At the HSE06 level, C₈H₄Br₃N [P2₁/c] shows a calculated smallest direct band-gap energy E_g,dir of 3.92 eV and a bandgap calculated with spin–orbit coupling (SOC) of 3.85 eV.

At the HSE06 level, rubidium difluorophosphate [Pnma] shows a calculated smallest direct band-gap energy E_g,dir of 7.34 eV and a bandgap calculated with spin–orbit coupling (SOC) of 7.30 eV.

According to HSE06, KAlTe₂ [I4/mcm] has a calculated smallest direct band-gap energy E_g,dir of 2.57 eV.

At the G₀W₀@PBE level, ferroelectric lithium tantalate (r²SCAN-relaxed geometry) shows a calculated smallest direct band-gap energy E_g,dir of 5.71 eV. As measured, LiTaO3 (R3c) has a smallest direct gap of 4.9 eV (298 K).

According to HSE06, botallackite (copper oxychloride) has a calculated smallest direct band-gap energy E_g,dir of 3.79 eV.

At the r2SCAN+rVV10 level, AgVO₃·H₂O [Pnma] shows a calculated smallest direct band-gap energy E_g,dir of 2.14 eV.

According to HSE06, Ba₃V₂S₇ [P6₃] has a calculated smallest direct band-gap energy E_g,dir of 1.73 eV.

According to HSEsol, rutile hafnium oxide has a calculated smallest direct band-gap energy E_g,dir of 5.61 eV, a bandgap calculated with spin–orbit coupling (SOC) of 5.61 eV, a volumetric mass density of 9.44 g/cm^3 and a decomposition energy ΔE_d (compound minus competing phases) of 56 meV/atom. In experiments on HfO2 (monoclinic, P21/c), the smallest direct gap is 5.61 eV (powder, 300 K, diffuse reflectance). In experiments on HfO2 (phase not stated), the band gap is 5.78 eV. In experiments on HfO2 (tetragonal, P42/nmc), the density is 10 g/cm³ (high-temperature form).

According to r2SCAN+U, Rb3K3PuBr8 [R-3m] has a calculated smallest direct band-gap energy E_g,dir of 0.53 eV and a bandgap calculated with spin–orbit coupling (SOC) of 0.15 eV.

According to r2SCAN+rVV10, SrLaAsSe [R3m] has a calculated smallest direct band-gap energy E_g,dir of 1.37 eV.

According to r2SCAN+U+rVV10, FrFeI3 [C2/c] has a calculated smallest direct band-gap energy E_g,dir of 2.65 eV and a bandgap calculated with spin–orbit coupling (SOC) of 2.34 eV.

At the r2SCAN level, SiB₄O₈ [P4₃22] shows a calculated smallest direct band-gap energy E_g,dir of 6.82 eV.

At the HSE06 level, Ba₃Ag₂Zn₂P₄ [P3̄m1] shows a calculated smallest direct band-gap energy E_g,dir of 0.09 eV, a bandgap calculated with spin–orbit coupling (SOC) of 0.08 eV and a calculated lowest direct bandgap including spin-orbit interaction of 0.09 eV.

According to HSE06, Bi₃ScMo₂O₁₂ [C2/c] has a calculated smallest direct band-gap energy E_g,dir of 4.20 eV, a volumetric mass density of 6.79 g/cm^3 and a decomposition energy ΔE_d (compound minus competing phases) of -4 meV/atom.

According to HSE06, Pr5As2O10Cl [C2/m] (remark: 4f levels left out) has a calculated smallest direct band-gap energy E_g,dir of 4.47 eV.

According to HSE06, Cs₂RbOF [Cmcm] has a calculated smallest direct band-gap energy E_g,dir of 3.08 eV and a bandgap calculated with spin–orbit coupling (SOC) of 2.90 eV.